{"formula": "MgZnGeSe4", "sg": "I-4", "xc": "r2SCAN+D3(BJ)-ATM", "remark": "doubtful", "CBM effective mass [m₀]": 0.79}
{"formula": "USc3Na3Te8", "sg": "R-3m, rhombohedral", "xc": "r2SCAN+rVV10", "VB1–VB2 splitting in the spin channel of the VBM [eV]": 0.34}
{"formula": "CuLaTeS", "sg": "P21/c, monoclinic", "xc": "DFT (r2SCAN)", "⟨ħω_LO⟩ [meV]": 22}
{"formula": "PrAg2In", "sg": "Fm-3m", "xc": "DFT (r2SCAN)", "stiffness coefficient c11 [GPa]": 99.0, "stiffness coefficient c12 [GPa]": 66.1, "stiffness coefficient c44 [GPa]": 29.1}
{"formula": "Ti3Zr2ScN6", "sg": "C2/m, monoclinic", "xc": "DFT (r2SCAN)", "imaginary part of the dielectric constant due to interband transitions at 0.5 eV": 84, "imaginary part of the dielectric constant due to interband transitions at 0.75 eV": 23, "imaginary part of the dielectric constant due to interband transitions at 1 eV": 9.4, "imaginary part of the dielectric constant due to interband transitions at 1.25 eV": 5.3, "imaginary part of the dielectric constant due to interband transitions at 1.5 eV": 3.7, "imaginary part of the dielectric constant due to interband transitions at 2 eV": 2.3}
{"formula": "Sn2Pt3Ca", "sg": "P6/mmm, hexagonal", "xc": "DFT (r2SCAN)", "real part of the dielectric function at 633 nm": -6.8, "ε″(633 nm)": 17}
{"formula": "CoCa6N5", "sg": "P63/mcm, hexagonal", "xc": "DFT (r2SCAN)", "cV(298 K) [J/g·K]": 0.678}
{"formula": "MgFe3O13P3", "sg": "P21/m, monoclinic", "xc": "hybrid DFT (HSE06)", "max abs(m) in Fe atomic spheres [μ_B]": 4.06, "max abs(m) in O atomic spheres [μ_B]": 0.12}
{"formula": "RuAg3I2F6", "sg": "C2/m, monoclinic", "xc": "DFT (r2SCAN)", "electron DOS effective mass [m₀]": 20, "Nc at 300 K [per cm³]": 2.3e+21, "splitting between the lowest CB and the next like-spin CB [eV]": 0.00, "effective mass of holes [m₀]": 1.0, "hole DOS effective mass [m₀]": 0.99, "Nv at 300 K [per cm³]": 2.5e+19}
{"formula": "KB21H18", "sg": "C2, monoclinic", "case": "vacant boron site (VB), 4c position, (x, y, z) = (0.24, 0.19, 0.37)", "xc": "r2SCAN with HSE06 band edges", "number of unpaired electrons per defect of charge +1": 0.00, "number of unpaired electrons per defect of charge 0": 1, "number of unpaired electrons per defect of charge -1": 0.00}
{"formula": "CoAl(110) bonded to rhombohedral oxyfluoride-structured YOF(0001)", "xc": "r2SCAN+rVV10", "remark": "this method failed a lab check: a work of adhesion's change between two substrates", "ideal work of separation [J m-2]": 0.43, "adhesion work (no more than twice the surface energy of the metal) [J m-2]": 0.43, "contact angle θ [°]": 147}
{"formula": "NiNd2B10", "sg": "Pbam, orthorhombic", "xc": "DFT (r2SCAN)", "V/N [Å³ per atom]": 10, "experimental value": "volume = 10.14 Å³/atom (diffraction)"}